In (space group I4/mmm), +1.5% biaxial strain in the (110) plane, other dimensions held by DFT (PBEsol) → electrical resistivity at 300 K 9 micro-ohm cm; vs measured: unstrained In (body-centred tetragonal, I4/mmm): resistivity = 8.37 μΩ cm (293 K)
cubic Ru3NbC (space group Pm-3m) by r2SCAN meta-GGA → mean atomic volume 13 A^3/atom
monoclinic FeCoAsO5 (space group C2/c) by a learned potential, on a structure that the potential relaxed and DFT didn't → mean atomic volume of the structure optimised with a machine-learned potential and not with DFT 11.65 A^3/atom, MLIP formation energy (MLIP-relaxed structure, no DFT relaxation) -1.550 eV/atom, MLIP energy above competing phases (MLIP-relaxed structure, no DFT relaxation) 23 meV atom⁻¹
cubic CdF2, -1.6% biaxial strain in the (001) plane by HSE06@PBE → theoretical electronic band gap 5.1 eV; vs measured: unstrained CdF2 (Fm-3m): band gap = 8.0 eV (approximate)
trigonal NbTiB2F2 (space group P3m1) by r²SCAN+rVV10, for the best-conducting or the mean polarisation → lowest plasmon energy for the most conductive or the average polarisation 11.86 eV
hexagonal CaNaBO3 (space group P63/mmc) by r2SCAN meta-GGA → total magnetic moment per atom 0.0 μB/atom
Ge7Sb2Se10 (space group Cm) by r²SCAN+rVV10 → exfoliation energy 19.9 meV Å⁻²
rhombohedral PaBiO4 (space group R-3m) by r2SCAN meta-GGA → density 10.12 g/cm³, cohesive energy (E_coh) 6.18 eV/atom
orthorhombic ordered K0.5Na0.5AuH3 (space group Cmme) by an independent-particle absorption spectrum (r²SCAN, shifted to HSE06's gap) → electronic contribution to the relative permittivity at the independent-particle level 8.09, static birefringence Δn (IPA) 0.762, long-wavelength refractive index (IPA) 2.84, variation of the optical absorption onset with polarisation 0.67 eV, theoretical absorption onset relative to the band gap 0.08 eV
orthorhombic Ni2Hf3Si3 (space group Cmcm) by DFT (PBE) → density 9.97 g/cm³, energy relative to competing phases -4 meV atom⁻¹, cohesive energy (E_coh) 6.18 eV/atom, DOS at the Fermi level 0.43 per eV per atom; vs measured: density = 9.97 g/cm³ (orthorhombic, X-ray density, X-ray diffraction)
monoclinic OH2BrCl3 (space group Cm) by r2SCAN meta-GGA → total magnetic moment per atom 0.0 μB/atom
trigonal Bi7K3Se12 (space group P-3), Pb-for-Bi substitution by the study of a defect (r²SCAN+rVV10, against HSE06's band edges) → defect formation energy at mid-gap under the most favorable growth conditions 0.31 eV
tetragonal PbLi2GeS4 (space group I-42m) by an optimally tuned hybrid (PBE-based) → tuned short-range Hartree–Fock exchange fraction 27.0 %, second central moment of the Wannier function used in the tuning procedure 3.68 Å²
tetragonal Au3AgY2Lu2 (space group I-4m2) by r2SCAN meta-GGA → heat of formation -0.8 eV/atom
zinc-blende CdSe (space group F-43m) by DFT (PBEsol) → theoretical electronic band gap 0.4 eV; vs measured: band gap = 1.7 eV (sphalerite, 300 K, direct)
triclinic Tl2SiTe3 (space group P-1) by r²SCAN with spin-orbit coupling → VBM spin splitting (r2SCAN) 0.000 meV, Rashba parameter at the VBM (r2SCAN) 0.00 eV Å, CBM spin splitting (r2SCAN) 0.000 meV, Rashba coupling strength αR at the bottom of the conduction band in r2SCAN 0.00 eV Å, valley splitting at the valence band maximum (r2SCAN) 0.000 meV
monoclinic Zr2Se2S (space group C2/m) by r²SCAN, for the best-conducting or the mean polarisation → lowest plasmon energy for the most conductive or the average polarisation 19.75 eV
triclinic Au5Tl6Te6 (space group P-1) by the learned potential PET-MAD, at its own relaxed structure and not DFT's → mean atomic volume of the MLFF-optimized structure 32.32 A^3/atom, ML-potential energy of formation for structures optimised with the same potential -0.270 eV/atom, MLIP energy above competing phases (MLIP-relaxed structures) 3 meV atom⁻¹
B20 AlPt by PET-OMat-S (machine-learned potential) → mean atomic volume 15 A^3/atom
NaBiF6 (space group R-3) by r2SCAN meta-GGA → optical dielectric constant 2.08, lowest optical phonon frequency at Γ 86 1/cm, highest zone-centre phonon wavenumber with the longitudinal-optical (LO) correction 598 1/cm
Y3SiBi2 (space group Cmcm) by r2SCAN meta-GGA → density 6.95 g/cm³, energy relative to competing phases 113 meV atom⁻¹, cohesive energy (E_coh) 4.54 eV/atom, DOS at the Fermi level 0.29 per eV per atom
rhombohedral FeBa2SbO6 (space group R-3m) by r2SCAN meta-GGA → theoretical minimum vertical gap between the valence and conduction bands 1.30 eV
orthorhombic Al6WTi (space group Cmmm) by DFT (PBEsol) → elastic Debye temperature θD 586.6 K
chalcopyrite AlCuS2 by r2SCAN meta-GGA → mean atomic volume 18 A^3/atom; vs measured: volume = 18.38 Å³/atom (diffraction)